First-principles data

crystal & space group & system & theory & result & measured \\
\hline
CsAuZnSe2 & Cmme & - & MACE-MPA-0 (machine-learned potential) & softest optical mode frequency at q = 0 (negative if unstable) 30.55 cm^-1 & - \\
tetragonal InZnAgMn & No. 99 & - & r²SCAN & softest optical mode frequency at q = 0 (negative if unstable) 75.91 cm^-1 & - \\
Zn7S2Se3Te2 & R3m & - & Stillinger-Weber (force field) & softest optical mode frequency at q = 0 (negative if unstable) 33.05 cm^-1 & - \\
Nb3MoRu2 & Cmmm & -1.5% biaxial strain in the (001) plane & r²SCAN & softest optical mode frequency at q = 0 (negative if unstable) 123.4 cm^-1 & - \\
rhombohedral InCdSbS & No. 160 & - & BLYP & softest optical mode frequency at q = 0 (negative if unstable) 38.80 cm^-1 & - \\
tetragonal PdRuZr$_4$ & No. 123 & - & PBEsol & softest optical mode frequency at q = 0 (negative if unstable) 77.09 cm^-1 & - \\
cubic ZnCo$_2$Cr & No. 225 & - & PBEsol & softest optical mode frequency at q = 0 (negative if unstable) 167.9 cm^-1 & - \\
orthorhombic Ag$_4$FrBr$_5$ & No. 71 & with the lattice vectors of FrK$_4$Br$_5$ & PBEsol & softest optical mode frequency at q = 0 (negative if unstable) -68.60 cm^-1 & - \\
orthorhombic TaCu$_3$S$_2$Te$_2$ & No. 35 & uniaxially strained by -1.5% along [010] & PBEsol & softest optical mode frequency at q = 0 (negative if unstable) 68.03 cm^-1; average electronic part of the relative permittivity 8.455; n$_{avg}$ (long-wavelength limit, mean over directions) 2.908 & - \\
trigonal ZrSi$_2$O$_6$ & No. 162 & - & PET-MAD-S 1.6 (machine-learned potential) & softest optical mode frequency at q = 0 (negative if unstable) 206.8 cm^-1; lattice thermal conductivity (κ$_{xx}$ + κ$_{yy}$ + κ$_{zz}$)/3 at room temperature 19.16 W/mK; lattice thermal conductivity perpendicular to the c axis at room temperature 21.29 W/mK; phonon thermal conductivity along the c-axis at room temperature 14.92 W/mK; average κ$_L$ at room temperature (isotopically pure) 19.70 W/mK & - \\
cubic perovskite CdCsCl$_3$ & - & ε$_{biax}$ = +3% in the (001) plane & BLYP & softest optical mode frequency at q = 0 (negative if unstable) -26.38 cm^-1 & - \\
trigonal PtLaSb & No. 156 & - & HSE06 & softest optical mode frequency at q = 0 (negative if unstable) 35.95 cm^-1 & - \\
orthorhombic NiYC$_2$ & No. 38 & - & r²SCAN & softest optical mode frequency at q = 0 (negative if unstable) 196.7 cm^-1 & - \\
Cr3N & P6322 & -4.5% biaxial strain in the (0001) plane, other dimensions held & HSE06 & softest optical mode frequency at q = 0 (negative if unstable) 148.8 cm^-1 & - \\
La6LuScO2 & Fm-3m & +1% biaxial strain in the (001) plane, other dimensions held & r²SCAN & softest optical mode frequency at q = 0 (negative if unstable) 43.50 cm^-1 & - \\
tetragonal AgZnBa$_2$N & No. 123 & - & SevenNet-0 (machine-learned potential) & softest optical mode frequency at q = 0 (negative if unstable) 21.92 cm^-1 & - \\
cubic SnRh$_7$ & No. 225 & - & HSE06 & softest optical mode frequency at q = 0 (negative if unstable) 108.3 cm^-1 & - \\
L12 TiIr3 & Pm-3m & at 10 GPa & PBEsol & softest optical mode frequency at q = 0 (negative if unstable) 142.9 cm^-1 & - \\
cubic Al$_4$YSr & No. 216 & +1% (110) biaxial strain, out-of-plane dimension fixed & HSE06 & softest optical mode frequency at q = 0 (negative if unstable) 137.7 cm^-1 & - \\
tetragonal CdAu$_2$I$_4$ & No. 121 & - & PBEsol & softest optical mode frequency at q = 0 (negative if unstable) 19.91 cm^-1 & - \\
α-ZnP2 & P43212 & +1.5% shear strain between [001] and [100] & r²SCAN & softest optical mode frequency at q = 0 (negative if unstable) 60.20 cm^-1; average electronic part of the relative permittivity 9.014; n$_{avg}$ (long-wavelength limit, mean over directions) 3.002 & unstrained ZnP2 (P41212): refractive index 3.28 (single crystal, at 632.8 nm, in the basal plane, 293 K) \\
monoclinic ordered Hg$_{0.5}$Zn$_{0.5}$Se$_{0.75}$Te$_{0.25}$ & No. 8 & - & PET-MAD-S 1.6 (machine-learned potential) & softest optical mode frequency at q = 0 (negative if unstable) 20.68 cm^-1 & - \\
rhombohedral MoV$_6$ & No. 148 & ε$_{biax}$ = +1.5% in the (0001) plane & MACE-MPA-0 (machine-learned potential) & softest optical mode frequency at q = 0 (negative if unstable) 156.4 cm^-1 & - \\
orthorhombic ordered GaAs$_{0.4}$Sb$_{0.6}$ & No. 44 & - & PBEsol & softest optical mode frequency at q = 0 (negative if unstable) 48.92 cm^-1; lattice thermal conductivity (κ$_{xx}$ + κ$_{yy}$ + κ$_{zz}$)/3 at room temperature 16.98 W/mK; average κ$_L$ at room temperature (isotopically pure) 17.21 W/mK & - \\